Simulation summary

- silica with a Pt3Ir metal gate: r²SCAN with HSE06 band edges (remark: a learned potential made the glass; doubtful) p-SBH 4.086 eV
- orthorhombic Tl3PaS4 [#65]: HSE06 hybrid DFT calculated E_g (direct) 1.56 eV, calculated band gap with SOC 0.88 eV, calculated spin-orbit-corrected direct band-gap energy 1.26 eV
- rhombohedral TlAgO2 [#166]: r2SCAN meta-GGA rigidity modulus 18 GPa, E 50 GPa
- hexagonal Ba6AlSb2 [#189]: r²SCAN+rVV10 main component V_zz of the EFG tensor at Al -2.43 ×10²¹ V/m², η_Q(Al) 0.00, Al NQCC (absolute value) 8.61 MHz, max. NQR freq. (Al) 2.58 MHz, main component V_zz of the EFG tensor at Sb 3.42 ×10²¹ V/m², η_Q(Sb) 0.00
- cubic Ra2MnCmO6 [#225]: r²SCAN+U density of states at the Fermi energy including spin-orbit interaction 0.29 per eV per atom
- trigonal Ga3NAs2 [#156], under biaxial strain of +2.4% in the (10-10) plane, other dimensions fixed: DFT (PBEsol) calculated electronic band gap 0.0 eV
- trigonal BiTeI [#156]: r²SCAN+D4 formation enthalpy -0.4 eV/atom; vs experimental value: formation enthalpy = -82.58 kJ/mol (298 K, EMF data of Aliev and Babanly 2008)
- LiAg3O2 [Ibam], electrons: HSE06 + SOC absolute Seebeck coefficient S(T = 600 K) at doping level N = 1e+18 cm⁻³ -592 μV K⁻¹, absolute Seebeck coefficient S(T = 600 K) at doping level N = 1e+19 cm⁻³ -394 μV K⁻¹, absolute Seebeck coefficient S(T = 600 K) at doping level N = 1e+20 cm⁻³ -203 μV K⁻¹, absolute Seebeck coefficient S(T = 600 K) at doping level N = 1e+21 cm⁻³ -67 μV K⁻¹
- tetragonal Hf4IrPd [#124]: r2SCAN meta-GGA average Bader charge of Hf 1.04 e, average Bader charge of Ir -2.39 e, average Bader charge of Pd -1.75 e
- tetragonal U2Fe2Sn [#127]: PBEsol+SOC density of states within about 0.2 eV of the Fermi energy 1.309 states/eV per atom
- orthorhombic ordered InGa0.5Al0.5NP [#38]: r2SCAN meta-GGA max. Γ phonon freq. (computed cell) 508.3 cm^-1, enthalpy of mixing ΔH_mix from the Amm2 end members Ga3AlN2P2 and In3AlN2P2 -0.977 meV per atom
- MgTi0.625Ge0.375O3 [#148], random alloy: r2SCAN meta-GGA mixing energy 14.3 meV per atom, interaction parameter of mixing Ω_mix 0.305 eV per shared site, crystallographic density D_x 4.28 g/cm3, volume in excess of the Vegard's law prediction 0.1 %
- cubic CaSnN2 [#227], temperature: 600, bands: hse06, carriers: holes, doping: 19: AMSET without the carriers' screening of phonons (r²SCAN's bands fitted to HSE06's, with spin-orbit coupling) hole mobility at 600 K (AMSET) 7 cm2/V·s, μ_h (AMSET, 600 K, second-best axis) 7 cm2/V·s, Fröhlich scattering fraction for holes in the impurity-free crystal at 600 K 88 %, polar optical phonon scattering rate of holes in the pure crystal at 600 K 156.8 per ps, hole mobility at p = 10¹⁹ cm⁻³ and 600 K (AMSET) 6 cm2/V·s, AMSET electrical conductivity at 600 K for a hole concentration of 10¹⁹ cm⁻³ 10 S/cm
- hexagonal TbIr3B2 [#191]: r2SCAN meta-GGA η_Q(B) 0.00
- trigonal HfTiCAs [#164]: r2SCAN meta-GGA density of states at the Fermi energy including spin-orbit interaction 0.60 per eV per atom
- Im-3m Fe(110) on Pm-3m TmAu(110): r²SCAN+rVV10 W_sep 3.21 J m⁻², shortest film–substrate distance 2.56 Å, contact potential difference Φ(Fe) − Φ(TmAu) 1.37 eV